First-principles data

[r2SCAN+U] wolframite-type NiMoO4 (space group P2/c): average volume per atom = 11 Å^3/atom
[PBE+D3(BJ)] SbBiSeTe₂, two-dimensional (2D) nanosheet, two monolayers in the same orientation, tellurium above selenium: binding energy per unit area between the two layers = 0.435 J/m^2
[r2SCAN+U] KTl₂CrO₄ (space group No. 44): D_calc = 5.89 g/cm3, energy above the convex hull of competing phases = 79 meV/atom, N(E_F) = 0.05 per eV per atom
[DFT (PBE)] CdZnTe₂ (space group No. 156) (remark: doubtful): static relative permittivity = 12
[r2SCAN meta-GGA] rutile MgF₂: ion-clamped dielectric constant = 1.95, frequency of the lowest-lying optical mode = 85 cm⁻¹, highest Γ-point phonon frequency including LO–TO splitting = 623 cm⁻¹, polar coupling factor 1/ε(∞) − 1/ε(0) = 0.317 [expt.: electronic permittivity = 1.91 (rutile)]
[r2SCAN meta-GGA] Fe₂Ir₃Al (space group No. 164): average volume per atom = 13 Å^3/atom
[r2SCAN+rVV10] RuCl₂F₂ (space group No. 14): average volume per atom = 18 Å^3/atom
[HSE06 hybrid DFT] SiB₃N₃H₄ (space group No. 8): theoretical bandgap energy = 5.9 eV
[r2SCAN+rVV10] CsAgF₅ (space group No. 4): E_f = -1.7 eV per atom
[DFT (PBEsol)] CaCN2 (space group R-3m): average volume per atom = 14 Å^3/atom [expt.: volume = 14.54 Å³/atom (diffraction)]
[rev-vdW-DF2] Ag₃AsO₄ (space group No. 218), Si_As center, site fraction 1/4 (remark: doubtful: it includes the strain energy of another functional's geometry): ΔE_sub = -4.1 eV
[r2SCAN+rVV10] Cs₂Sn₂O₃ (space group No. 139): CBM effective mass = 0.86 mₑ